First-principles data

Crystal  Space group  Case  experiment  Functional  Result
lanthanum telluride La3Te5  P63/mcm  -  -  r2SCAN+rVV10  plasma frequency 2.90 eV; rms Fermi velocity 13.5 ×10⁵ m/s; resistivity times mean free path 78.6 ×10⁻¹⁶ Ω m²; lowest plasma frequency 0.22 eV; highest plasma frequency 5.01 eV; resistivity times mean free path along best axis 26.3 ×10⁻¹⁶ Ω m²
Cu8Au4Ge  Pmm2  -  -  r2SCAN  interband ε2 (3 eV) 7.7; interband ε2 (5 eV) 5.1
H3O2  C2/c  -  -  r2SCAN+rVV10  isochoric specific heat at 298 K 1.52 J/(g K)
Ba6RuPo2  Fm-3m  -  -  r2SCAN+rVV10  volume 40.5 Å³ per atom
TaNb2Co2Al7  Cm  +0.75% uniaxial strain along [010]  -  PBEsol  density of states within about 0.4 eV of the Fermi level 0.665 states/eV per atom; energy relative to the unstrained cell 0.675 meV/atom; uniaxial stress, positive in tension 2.115 GPa
Y5Sn3 intermetallic  P63/mcm  (0001) face, terminated by half a layer of Y over Y3Sn3  -  r2SCAN  work function 2.64 eV
InVO4  Pnc2  -  -  DD-PBE0  theoretical band gap 3.85 eV
Y3FeZn intermetallic  C2/m  -  -  r2SCAN  formation energy -0.08 eV per atom
Pd4Au5 intermetallic  Immm  -  -  r2SCAN  permittivity at 633 nm (ε1) -8.3; permittivity at 633 nm (ε2) 17
TiGeSi  C2/c  Ge 3d5/2 core level  -  HSE06  binding energy from the Fermi level 28.64 eV
orthorhombic YF3  Pnma  -  volume = 11.96 Å³/atom (diffraction)  PBEsol  volume 11.8 Å³ per atom
simple cubic antimony  -  -  -  PBEsol+SOC  density of states within about 0.2 eV of the Fermi level 0.513 states/eV per atom; mean Fermi velocity 15.01 10⁵ m/s